compound, symmetry, case, observed, theory, remark, result
Sr7ClF13, P-6, -, -, DFT (r2SCAN), without LO-TO splitting, highest optical phonon frequency at Γ 384 1/cm
lanthanum stannate (La2Sn2O7), Fd-3m, -, -, DFT (LDA), -, average volume per atom 13.6 Å³/atom
Ag4PdNiSn2, P-4m2, [001]–[110] shear strain: +1.5%, -, DFT (PBEsol), doubtful, DOS(E_F) 0.428 states/eV per atom
sodium aluminum fluoride (Na3AlF6), Immm, -, "Na3AlF6 (cryolite, P21/c): density = 2.95 g/cm³ (given as specific gravity)", DFT (r2SCAN), -, density ρ 2.84 g/cc; decomposition energy ΔE_d (compound minus competing phases) 67 meV atom⁻¹; cohesive energy 4.54 eV/atom
delta-TiCu, P4/mmm, -, "TiCu (P4/nmm): formation enthalpy = -19.2 kJ/mol (powder, high-temperature calorimetry)", DFT (PBE), -, heat of formation -0.05 eV/atom
YPtAs, F-43m, -, -, DFT (r2SCAN), -, bulk elastic modulus 111 GPa
Ti3B4O, R-3m, -, -, DFT (r2SCAN), -, density ρ 4.76 g/cc; decomposition energy ΔE_d (compound minus competing phases) 49 meV atom⁻¹; cohesive energy 6.70 eV/atom; density of states at the Fermi energy 0.23 per eV per atom
zinc-blende AlAs, F-43m, -, "thermal conductivity = 91 W/(m K) (zincblende, 298 K)", DFT (PBEsol), -, "average lattice thermal conductivity at 300 K 72.55 W/(m·K); isotopically pure lattice thermal conductivity κ_pure at 300 K, averaged over x, y and z 72.55 W/(m·K)"
2H delafossite copper indium oxide, -, "biaxially strained by -3.6% in the (0001) plane, cell otherwise fixed", -, WC, -, computed band gap E_g 0.56 eV
LuRe2Si2, I4/mmm, -, -, DFT (r2SCAN), -, bandwidth of hyperbolic dispersion 0.00 eV; chroma C* 8; lightness in CIE L*a*b* colour space 74; a* (redness/greenness) 6; b* (yellowness/blueness) 5; plasma energy (minimum over polarisation directions) 5.02 eV
MgTiNi2Sb2, I-42d, -, -, DFT (r2SCAN), -, heat of formation -0.62 eV/atom
ZnSiSb2, R3m, -, -, PET-OMat-S (machine-learned potential), -, lowest q = 0 optical phonon frequency ν_opt (minus sign if imaginary) 35.14 1/cm
tetragonal zircon BiVO4, I41/amd, -, -, hybrid DFT (HSE06), -, computed band gap E_g 3.74 eV
cesium auride (CsAu), Pm-3m, under biaxial strain of -2.4% in the (110) plane, unstrained CsAu (Pm-3m): volume = 38.71 Å³/atom (diffraction), DFT (PBEsol), -, average volume per atom 34.6 Å³/atom
zinc-blende BeSe, F-43m, -2.4% uniaxial strain along [110], "unstrained BeSe (zincblende, F-43m): smallest direct gap = 5.5 eV (direct gap at zone centre)", GW (G0W0@PBE), -, computed min. direct gap 5.690 eV
CuZr3Te6, P31m, compare: mixture, -, RPBE against the same mixture, -, ΔE_RPBE vs. competing-phase mixture 38 meV atom⁻¹
HgMgS2, P3m1, -, -, DFT (PBEsol), -, density ρ 5.003 g/cc; average nearest-neighbor distance ⟨d_NN⟩ 2.479 angstrom; unit-cell edge length a 4.098 angstrom; unit-cell edge length c 6.596 angstrom; Mg-site bond length averaged over the 4 nearest neighbours 2.462 angstrom
BN, F-43m, +1.2% uniaxial strain along [001], "BN (hexagonal layered, P63/mmc): smallest direct gap = 6.36 eV (film, 300 K, photocurrent excitation spectroscopy)", DFT (r2SCAN), -, computed min. direct gap 9.415 eV
CsNaCr2As2, P4/nmm, -, -, DFT (r2SCAN), -, density ρ 3.75 g/cc; decomposition energy ΔE_d (compound minus competing phases) 12 meV atom⁻¹; cohesive energy 2.83 eV/atom; density of states at the Fermi energy 0.36 per eV per atom
aluminium vanadate (AlVO4), Cmm2, -, -, r2SCAN+rVV10, -, density ρ 4.21 g/cc; decomposition energy ΔE_d (compound minus competing phases) 27 meV atom⁻¹; cohesive energy 6.21 eV/atom
CuNbCl6, R3, -, -, r2SCAN+D4, -, density ρ 3.12 g/cc; decomposition energy ΔE_d (compound minus competing phases) 7 meV atom⁻¹
CsLiCd2Bi2, P-3m1, temperature: 300, -, a constant relaxation time in r2SCAN with spin-orbit coupling, -, thermopower of the undoped material at 300 K -48 uV/K
Ba2BiI, R-3m, -, -, DFT (PBE), -, density ρ 5.29 g/cc; decomposition energy ΔE_d (compound minus competing phases) -62 meV atom⁻¹; cohesive energy 3.25 eV/atom
AlIn, P4/mmm, -, -, DFT (PBE), -, average DOS within approximately ±0.4 eV of the Fermi level 0.443 states/eV per atom
TaNbO5, Pmc21, -, -, DFT (PBE), -, heat of formation -2.70 eV/atom
BeP2O5F2, I2_13, -, -, r2SCAN+rVV10, -, heat of formation -2.62 eV/atom
YNiH4, Cmcm, -, -, DFT (r2SCAN), -, magnetic moment 0.00 μ_B/atom
SrPb2(PF6)F5, P1, -, -, r2SCAN+rVV10, -, decomposition energy ΔE_d (compound minus competing phases) 48 meV atom⁻¹
Cu2Hg(CN)4, P1, -, -, r2SCAN+rVV10, -, density ρ 3.91 g/cc; cohesive energy 4.89 eV/atom
Ca3Hg4Po, P-3m1, -, -, "r2SCAN, from the Fermi surface", -, mean plasma energy ħω_p 3.13 eV
KZr2TaS6, P-31m, -, -, r2SCAN+rVV10, -, average volume per atom 26.1 Å³/atom
Rb2TeO4, P4122, temperature: 300, -, DFT (r2SCAN), -, "maximum directional lattice thermal conductivity at 300 K from the Boltzmann transport equation with r2SCAN 1.36 W/(m·K); κ_L (avg., isotopically pure, 300 K, r2SCAN-BTE) 0.87 W/(m·K); four-phonon scattering rate of heat-carrying phonons normalized to their total rate at 300 K (Boltzmann equation, r2SCAN functional) 10 %; phonon mean free path at 50% cumulative lattice thermal conductivity at 300 K (BTE, r2SCAN) 10.6 nm"